Simulation summary

| Crystal | Space group | Method | Remark | log-log slope of magnetic moment versus volume | Incompressibility K [GPa] | lab value |
|---|---|---|---|---|---|---|
| Hf3VP4 | P3m1 | r2SCAN | - | 2.15 | 133 | - |
| tetragonal Fe2NiPd | P4/mmm | r2SCAN | - | 0.46 | 183 | - |
| tetragonal La2MnRh4Ge3 | P-4m2 | r2SCAN | - | 0.51 | 133 | - |
| hexagonal MnIrGe | P-62m | r2SCAN | - | 0.40 | 174 | - |
| Sc6Co2Pt | Immm | r2SCAN | - | 4.38 | 88.6 | - |
| Y2Fe3CoSi4 | P-4m2 | r2SCAN | - | 4.21 | 124 | - |
| hexagonal ScAgAl | P-6m2 | r2SCAN | - | -1.28 | 87.9 | - |
| Sc3Co2Pt | P4/mmm | r2SCAN | - | 1.73 | 117 | - |
| Hf2Cr3Al | R-3m | r2SCAN | - | 1.95 | 90.5 | - |
| trigonal TiTa2Fe8Al | P3m1 | r2SCAN | - | 1.44 | 164 | - |
| orthorhombic Y5Ga2Bi2 | Cmce | r²SCAN+rVV10 | - | 0.09 | 64.6 | - |
| Ag3Mn3VS8 | R-3m | r2SCAN | - | 0.34 | 72.1 | - |
| V6Ga5 | P63/mmc | r2SCAN | - | 7.19 | 132 | - |
| hexagonal Ba5GaAl5 | P-6m2 | r2SCAN | - | 1.55 | 28.7 | - |
| monoclinic AgCu3F6 | C2/m | r2SCAN | - | 0.11 | 49.2 | - |
| tetragonal Ni9Ga2Te | P4/mmm | r2SCAN | - | 3.40 | 189 | - |
| orthorhombic Ti3ZnAl | Cmcm | r2SCAN | - | 1.10 | 112 | - |
| trigonal ZnRhTeO6 | P-31c | r2SCAN | - | 0.08 | 140 | - |
| orthorhombic V5Si | Cmmm | r2SCAN | - | 12.8 | 184 | - |
| orthorhombic PrMgNi4H4 | Pmn21 | r2SCAN | 4f moments left out | 2.37 | 117 | - |
| tetragonal IrPtAl2 | P4/mmm | r2SCAN | - | 4.22 | 223 | - |
| tetragonal vanadium-gallium | P4/mmm | r2SCAN | - | 4.20 | 129 | - |
| tetragonal NbFePd6 | P4/mmm | r2SCAN | - | 0.21 | 196 | - |
| Ba2GaF8 | P-1 | r2SCAN | - | 0.05 | 52.9 | - |
| orthorhombic chromium(IV) oxide | Pnma | r²SCAN+U | - | 0.50 | 111 | CrO2 (P42/mnm): bulk modulus = 235 GPa (powder, high-pressure X-ray diffraction) |
| hexagonal Y6IrSb2 | P-62m | r²SCAN+rVV10 | - | 0.23 | 71.5 | - |
| orthorhombic ZrCrGe | Pnma | r2SCAN | - | 1.10 | 121 | - |
| tetragonal V2CrFe | P4/mmm | r2SCAN | - | 3.21 | 114 | - |
| tetragonal VPd5Au4 | P4/mmm | r2SCAN | - | 1.64 | 168 | - |